Computed values

Calculations on the ordered Ga<sub>0.25</sub>Al<sub>0.75</sub>Sb (11-20) surface (space group R3m, rhombohedral) (film thickness 10.9 Å) with HSE06 yield a surface ionization energy of 5.17 eV.
Calculations on Hf<sub>2</sub>CuAl (space group P4/mmm, tetragonal) (lattice parameters set to Ti<sub>2</sub>CuAl values) with PBEsol yield a calculated band gap of 0.00 eV.
Calculations on MnP<sub>2</sub>O<sub>7</sub> (space group P6<sub>3</sub>/m, hexagonal) with r2SCAN+U yield a density of 3.10 g/cm³ and an energy above competing phases of 9 meV/atom.
Calculations on rock-salt SrS (space group Fm-3m, cubic) with PET-MAD-S 1.6+D3(BJ) (machine-learned potential) yield a volume of 27.2 Å³/atom. Measurements on it find a volume of 27.14 Å³/atom (diffraction).
With rev-vdW-DF2, we obtain for TlOCN (space group Ima2) a net moment of 0.00 μB/atom.
With PBE, we obtain for a sheet of MnPtSeS<sub>3</sub> a largest spin moment on one atom of 2.984 μB and an energy of mixing from MnPtS4 and MnPtSe4 as such sheets of 3.832 meV/atom.
With AM05, we obtain for MgLu<sub>2</sub>O<sub>4</sub> (space group I4/mmm, tetragonal) (remark: doubtful) a hole mass (harmonic mean over directions) of 1.302 m_e.
With HSE06@PBE, we obtain for wurtzite BeO (space group P6<sub>3</sub>mc, hexagonal) a calculated smallest direct gap of 9.522 eV. In the lab, BeO (P63mc) shows a band gap of 10.5 eV.
With PBEsol, we obtain for shandite-type Ni3Sn2S2 (space group R-3m) a phonon-limited resistivity at 300 K along the best direction of 33.94 μΩ cm, a ratio of the highest to the lowest resistivity by direction of 2.29, a phonon-limited resistivity at 77 K by Ziman's formula of 7.07 μΩ cm, a rise of the phonon-limited resistivity with temperature at 300 K of 0.36 % per K, a Drude lifetime of the electrons at 300 K of 11.8 fs and a plasma energy in PBEsol of 3.16 eV.
With HSE06, we obtain for AgCuI<sub>2</sub> (space group P-4m2, tetragonal) a calculated band gap of 2.43 eV.
Calculations on RuWMo2 (space group Fm-3m) (on the lattice of TaWMo2) with LDA yield a density of states within about 0.2 eV of the Fermi level of 1.357 states/eV per atom and a mean Fermi velocity of 3.689 10⁵ m/s.
Calculations on NaBi<sub>2</sub>Te<sub>4</sub> (space group R-3m, rhombohedral) with r2SCAN yield a density of 6.65 g/cm³, a cohesive energy of 2.49 eV/atom and a states at Fermi level of 0.656 per eV per atom.
With optB88-vdW, we obtain for NiMo (space group Pm-3m, cubic) (remark: doubtful) a mean Fermi velocity of 3.192 10⁵ m/s.
With GW (G0W0@PBE), we obtain for rock-salt CsH (space group Fm-3m) a calculated band gap of 4.16 eV. As measured, it has a band gap of 4.4 eV (at zero pressure).
Calculations on PbBr<sub>2</sub>Cl<sub>2</sub> (space group C2/m, monoclinic) with r2SCAN+rVV10 yield a lowest optical vibration at Γ of 23 cm⁻¹ and a highest vibration at Γ, with the longitudinal shift of 269 cm⁻¹.
Calculations on SrTe2I (space group Cmcm) with a learned potential, which relaxed it where DFT didn't yield a volume, as a learned potential alone relaxes it of 33.20 Å³ per atom, a formation energy, as a learned potential alone relaxes it of -1.211 eV per atom and an energy above rivals, as a learned potential alone relaxes it of 34 meV per atom.
With HSE06, we obtain for Lu3Sc2Ga3O12 (space group Ia-3d) a calculated band gap of 5.54 eV.
Calculations on LiCrTe<sub>2</sub> (space group P-3m1, trigonal) with r2SCAN+rVV10 yield a volume of 23.1 Å³/atom.
With r2SCAN, we obtain for CdCr<sub>3</sub>Mn<sub>4</sub>O<sub>12</sub> (space group R-3, rhombohedral) a largest spin moment on one atom of 3.760 μB.
With r2SCAN, we obtain for BaNi<sub>2</sub> (space group P6/mmm, hexagonal) a net moment of 0.00 μB/atom.
Calculations on CaPuF5 (space group P4/mmm) with r2SCAN yield a calculated band gap of 0.57 eV.
With r2SCAN+U fit to orders, we obtain for MnB<sub>2</sub>O<sub>4</sub> (space group C2/c, monoclinic) (transition: Néel) a mean-field Néel temperature by the fit to orders of 105 K, a Curie-Weiss temperature by the fit to orders of -120 K, a magnon bandwidth by the fit to orders of 11 meV and a magnon speed by the fit to orders of 3.4 km/s.
With a learned potential, on a structure that the potential relaxed and DFT didn't, we obtain for La2Cd (space group I4/mcm) a volume by a learned potential, on a structure that it relaxed and DFT didn't of 31.64 Å³ per atom, a formation energy by a learned potential, on a structure that it relaxed and DFT didn't of -0.173 eV per atom and an energy above rivals by a learned potential, on a structure that it relaxed and DFT didn't of 58 meV per atom.
With PBE+D3(BJ), we obtain for a sheet of GaS (space group P-6m2, hexagonal) (2 ML) a cleavage energy of 0.29 J/m2.
With PBEsol, we obtain for Pt<sub>2</sub>CuAg (space group P4/mmm, tetragonal) a lowest optical phonon at the zone centre (negative if imaginary) of 97.53 cm⁻¹.
With PBE+U, we obtain for MnVO<sub>3</sub> (space group Cmcm, orthorhombic) a net moment of 1.20 μB/atom.
With the Bethe-Salpeter equation (on r2SCAN's bands, from HSE06's gap), we obtain for Cs2PdI4 (space group P4/mmm) (gap: HSE06) a photon energy of the first bright exciton (counted from HSE06's gap) of 1.73 eV.
Calculations on YH (space group P-3m1, trigonal) with PBEsol yield an energy of formation of -0.55 eV/atom.
Calculations on Li<sub>5</sub>B<sub>2</sub>H<sub>2</sub> (space group P-6m2, hexagonal) with r2SCAN yield a volume of 11.6 Å³/atom.
With linear response in PBEsol, we obtain for Zr6PtSb2 (space group P-62m) an electron-phonon coupling λ of 0.38.
Calculations on HfCo2Si2 (space group I4/mmm) with r2SCAN yield a phonon-limited resistivity at 300 K of 12.5 μΩ cm.
Calculations on stishovite (SiO2) (space group P42/mnm) (+2% uniaxial strain along [110]) with PBEsol yield a lowest optical phonon at the zone centre (negative if imaginary) of 219.4 cm⁻¹, a mean lattice thermal conductivity at 300 K of 63.01 W/(m K), a lattice thermal conductivity across the c axis at 300 K of 46.82 W/(m K), a lattice thermal conductivity along the c axis at 300 K of 95.38 W/(m K) and a mean lattice thermal conductivity at 300 K with a single isotope of each element of 64.04 W/(m K). Experimentally, unstrained SiO2 (P42/mnm) has a thermal conductivity of 80 W/(m K) (single crystal, 295 K, time-domain thermoreflectance).